At the HSE level, GaAl3Sb4 [Pmm2, orthorhombic] shows a volume of 29.3 Å³/atom.
At the r2SCAN+rVV10 level, La6Sb2PSe3 [C2/m, monoclinic] shows a width of hyperbolic range of 0.00 eV and a mean interband ε2 from 800 to 2500 nm of 4.0.
According to r²SCAN, Na2Nb2Se3S [P3m1] has an electron effective mass of 0.58 m_e.
At the r²SCAN level, TiNbPdCu [P4mm, tetragonal] shows a colour CIELAB (L*) of 81, a colour CIELAB (a*) of 0.00, a colour CIELAB (b*) of 3 and a colour CIELAB (C*) of 3.
According to r2SCAN+rVV10, Rb2NbTe2S [P-1, triclinic] has an electrons per atom (filled shells, Rb 4p) of 6.0, a band centre from the valence band top (filled shells, Rb 4p) of -11.19 eV, an electrons per atom (filled shells, Nb 4d) of 4.1, a band centre from the valence band top (filled shells, Nb 4d) of -2.43 eV, an electrons per atom (filled shells, Te 5s) of 1.8 and a band centre from the valence band top (filled shells, Te 5s) of -10.14 eV.
According to r²SCAN, LaPdPtGa2 [P4/nmm, tetragonal] has an absorption of a small sphere in water (400 to 700 nm) of 25 μm²/μm³ and an absorption of a small sphere in water (700 to 1350 nm) of 5.6 μm²/μm³.
According to r²SCAN, Mg2Zn6SeS3Te4 [Fmm2, orthorhombic] has a computed band gap of 1.75 eV.
At the HISS+SOC level, NbAs2 [C2/m, monoclinic] (+1.5% isotropic strain within the (100) plane) shows a volume of 18.1 Å³/atom. In the lab, unstrained NbAs2 (C2/m) shows a volume of 18.01 Å³/atom (295 K, diffraction).
According to r²SCAN, VRe2Se4 [P1, triclinic] has a states at Fermi level with spin-orbit coupling of 0.06 per eV per atom.
According to r2SCAN with HSE06 band edges, a tin vacancy (V_Sn) in Sr4Hf3SnO12 [P-1, triclinic] has a zero phonon line (electron capture at charge 0) of 4.01 eV, a relaxation energy (electron capture at charge 0) of 3.32 eV, a mean phonon energy (electron capture at charge 0) of 47 meV, a lower bound on the Huang Rhys factor (electron capture at charge 0) of 71.3 and a classical barrier to nonradiative capture (electron capture at charge 0) of 0.04 eV.
According to GGA-PBEsol, K3Ta2AsO9 [P-3m1] has a lowest optical phonon at the zone centre (negative if imaginary) of 160.0 cm⁻¹, a mean electronic relative permittivity of 5.120, a long-wavelength refractive index (mean over directions) of 2.263 and a birefringence (extraordinary less ordinary index) of -0.006.
At the r²SCAN level, TiTaMn2 [Fm-3m, cubic] shows an elastic constant (C11) of 382 GPa, an elastic constant (C12) of 114 GPa and an elastic constant (C44) of 62.2 GPa.